Computed values

crystal & space group & case & experiment & theory & remark & result \\
\hline
ZrSi–GaAs(001) interface & - & - & - & r²SCAN & - & interface energy 0.611 J/m² \\
Nb(110)/SiSe$_2$(010) interface & - & - & - & r²SCAN+rVV10 with HSE06 band edges & this method failed a lab check: a barrier's change between two metals on one substrate & electron barrier 1.32 eV; hole barrier 1.34 eV \\
Rh5Ir3 & Pmm2 & - & - & r²SCAN & - & mean interband ε2 from 800 to 2500 nm 66 \\
Y$_6$Mg$_5$Bi & Immm & - & - & r²SCAN & - & electrons per atom (filled shells, Y 4d) 2.4; band centre from the Fermi level (filled shells, Y 4d) -1.26 eV; electrons per atom (filled shells, Bi 6s) 1.6; band centre from the Fermi level (filled shells, Bi 6s) -11.51 eV; electrons per atom (filled shells, Bi 6p) 3.9; band centre from the Fermi level (filled shells, Bi 6p) -3.17 eV \\
InGaAl3Sb5 & Cm & +1.6% biaxial strain in the (001) plane & - & PET-OMat-S+D3(BJ) (machine-learned potential) & - & volume 30.6 Å³ per atom \\
hexagonal cadmium telluride & - & - & CdTe (F-43m): hole mass 0.72 mₑ (of the heavy hole) & PBEsol & - & hole mass (harmonic mean over directions) 0.171 m_e \\
indium sulfide & C2/m & - & In2S3 (R-3c): volume 21.83 Å³/atom (diffraction) & HSE06 & - & volume 23.2 Å³ per atom \\
LiGaGeO4 & I-4 & - & - & r²SCAN & doubtful & hole mass (harmonic mean over directions) 4.850 m_e \\